First-principles data

| formula | space group | system | experiment | method | remark | cell volume per atom [Å³/atom] |
|---|---|---|---|---|---|---|
| BaAuAs | P-6m2 | - | - | r2SCAN+rVV10 | - | 27.1 |
| KSr2PuO5 | Immm | - | - | r2SCAN+U | - | 17.6 |
| LuH2Br | R-3m | - | - | r2SCAN+rVV10 | - | 14.5 |
| rubidium copper manganese chloride RbCu2MnCl8 | P-1 | - | - | r2SCAN+U+rVV10 | - | 24.5 |
| Cu15Au4Ge | P4/mmm | - | - | r²SCAN | - | 12.9 |
| CdSnBrCl3 | Cmcm | - | - | r2SCAN+rVV10 | - | 28.0 |
| lithium manganese chloride Li5MnCl8 | Cmmm | - | - | r2SCAN+U | - | 19.3 |
| Pt3Sn2 intermetallic | Cmcm | - | - | r²SCAN | - | 18.9 |
| yttrium iridium selenide Y6IrSe12 | R-3 | - | - | MACE-MPA-0 (machine-learned potential) | - | 26.5 |
| V4Mo3Mn intermetallic | P4/mmm | - | - | r²SCAN | - | 14.1 |
| tantalum niobium tungsten carbide TaNb2WC4 | R3m | - | - | OFR2 | - | 10.9 |
| HgZnO2 | R3m | - | - | r2SCAN+D3(BJ)-ATM | - | 14.1 |
| lead europium bromide PbEuBr4 | R-3m | - | - | r2SCAN+rVV10 | - | 35.2 |
| Mn4SbAs3 | P-6m2 | - | - | r²SCAN | - | 18.5 |
| KAuCl4 | C2/c | - | KAuCl4 (P21/c): volume = 27.61 Å³/atom (diffraction) | HSE | - | 29.9 |
| La4AgIn intermetallic | P4/mmm | - | - | GGA-PBEsol | - | 29.3 |
| Pb2CdSnSe2S2 | Pm | - | - | MACE-MPA-0 (machine-learned potential) | - | 26.3 |
| Y6GeTe2Se3 | C2/m | - | - | r2SCAN+rVV10 | - | 25.8 |
| LaIrCu4 intermetallic | Cmmm | - | - | r²SCAN | - | 15.6 |
| nickel vanadium telluride NiVTe | P-3m1 | - | - | r2SCAN+rVV10 | - | 18.6 |
| Na2Os4O7(SeO3)4 | P-1 | - | - | r²SCAN | - | 13.2 |
| I (iodine) | P2/c | -2% (001) biaxial strain | unstrained I (Cmce): volume = 42.63 Å³/atom (diffraction) | LDA | - | 37.6 |
| Rb2PtF6 | P-3m1 | - | - | SCAN | - | 15.9 |
| GeHF3 | P63 | at 8 GPa | - | CHGNet 0.3.0+D3(BJ) (machine-learned potential) | doubtful: it relaxed to a cell whose proportions differ from the given one's by over 8% | 10.1 |